DFT results

According to r²SCAN+rVV10, tetragonal Bi2Pb12Se15 in I4/m has a V/N of 29.5 Å³ per atom. At the PET-MAD-S 1.6 (machine-learned potential) level, triclinic Ga2S2SeTeZn in P1 (uniaxially strained by -0.8% along [001]) shows a V/N of 24.1 Å³ per atom. At the r²SCAN+U+rVV10 level, trigonal Br8Fe2KNa in P-3 shows a V/N of 31.7 Å³ per atom. According to DFT (PBEsol), ZnNbF6 in Fm-3m (-1.5% biaxial strain in the (001) plane) has a V/N of 15.4 Å³ per atom. At the DFT (r2SCAN) level, ZrNi3Si2 in C2/m shows a V/N of 13.0 Å³ per atom. At the r²SCAN+rVV10 level, triclinic S3Ta in P-1 shows a V/N of 19.0 Å³ per atom. Experimentally, S3Ta (P21/m) has a volume of 18.56 Å³/atom (diffraction). According to r²SCAN+rVV10, triclinic C7H4CuN4O3 in P-1 has a V/N of 10.6 Å³ per atom. According to PET-MAD-S 1.6+D3(BJ) (machine-learned potential), rhombohedral C3H12GaN in R3m (pressure: 8 GPa) has a V/N of 6.8 Å³ per atom. Experimentally, C3H12GaN (R3m) at ambient pressure has a volume of 9.78 Å³/atom (150 K, diffraction). According to r²SCAN+rVV10, Ac2MgZrTe6 in P21/c has a V/N of 33.1 Å³ per atom. According to r²SCAN+rVV10, triclinic C15H10N4O2 in P-1 has a V/N of 9.3 Å³ per atom. At the rVV10 level, triclinic C4N5O3 in P-1 (pressure: 4.5 GPa) shows a V/N of 10.0 Å³ per atom. At the DFT (r2SCAN) level, CaSc3Se4 in P4/mmm shows a V/N of 21.6 Å³ per atom. According to DFT (r2SCAN), tetragonal AgAsSb2 in P4mm has a V/N of 24.3 Å³ per atom. At the vdW-DF3-opt1 level, CdI2-type HfSe2 (uniaxially strained by -1.6% along [1-100]) shows a V/N of 24.3 Å³ per atom. At the r²SCAN+rVV10 level, tetragonal GaInRb2Te4 in I-42m shows a V/N of 34.8 Å³ per atom. At the DFT (PBEsol) level, Ba2Au2Sn in Immm (-3% biaxial strain in the (100) plane) shows a V/N of 28.2 Å³ per atom. According to r²SCAN+rVV10, triclinic C30H32N6O2 in P-1 has a V/N of 8.8 Å³ per atom. At the DFT (PBEsol) level, monoclinic AlGeSc in P21/m shows a V/N of 17.6 Å³ per atom. According to r²SCAN+rVV10, Rb2KBi in P63/mmc has a V/N of 47.8 Å³ per atom. According to DFT (r2SCAN), hexagonal B4TiV in P6/mmm has a V/N of 8.1 Å³ per atom. At the r²SCAN+rVV10 level, orthorhombic AgBaLaSe3 in Cmcm shows a V/N of 28.6 Å³ per atom. At the DFT (r2SCAN) level, monoclinic Au4Mg2Sr3 in C2/m shows a V/N of 26.3 Å³ per atom. According to DFT (PBEsol), orthorhombic SSeTeZn3 in Imm2 has a V/N of 23.0 Å³ per atom. At the MACE-MPA-0 (machine-learned potential) level, hexagonal AlO3V in P63/mmc shows a V/N of 10.0 Å³ per atom.